Computed values

Q: What does r²SCAN+rVV10 give for a (010)-oriented surface of strontium iron tantalum oxide (Sr2FeTaO6) (P21/c, monoclinic) (11.2 Å film) (remark: not the ground state)?
A: The E_vac − E_VBM is 5.25 eV.

Q: What does r2SCAN meta-GGA give for Sr3W2O9 (C2/c)?
A: The electron Fröhlich coupling constant is 3.72, the electron polaron binding energy is 227 meV, the polaron-renormalized electron effective mass is 2.9 mₑ, the hole Fröhlich coupling constant is 6.64 and the mean LO phonon frequency ω_LO is 58 meV.

Q: What does r²SCAN+U give for RaU(PO4)2 (C2/c)?
A: The EFG V_zz (Ra) is -20.0 ×10²¹ V/m², the quadrupole asymmetry parameter for radium is 0.59, the EFG V_zz (P) is -0.88 ×10²¹ V/m² and the quadrupole asymmetry parameter for phosphorus is 0.50.

Task: estimate the PBEsol + spin-orbit coupling result for Hf3AlN (Cmcm).
Answer: Tc with μ* = 0.10 0.35 K and Tc with μ* = 0.16 0.00 K

Q: What does r2SCAN meta-GGA give for Ta4AlC2P (P-6m2)?
A: The elastic constant C11 is 364 GPa, the elastic constant C12 is 97.5 GPa, the elastic constant C13 is 171 GPa, the elastic constant C33 is 347 GPa and the elastic constant C44 is 182 GPa.

Q: What does r2SCAN meta-GGA give for intermetallic ScZrCo2 (P4/mmm, tetragonal)?
A: The imaginary part of the interband dielectric function at 3 eV is 19 and the imaginary part of the interband dielectric function at 5 eV is 11.

Q: What does HSE06 + spin-orbit coupling give for electron carriers in intermetallic BaMg2Pb2 (P4/nmm, tetragonal)?
A: The peak τ-scaled power factor σS²/τ at 900 K is 46 ×10¹⁰ W/(m K² s).

Q: What does r²SCAN+U give for ErNiO3 (P21/c)?
A: The volume per atom is 10.4 Å³ per atom.
In the lab, it shows a volume of 10.52 Å³/atom (diffraction).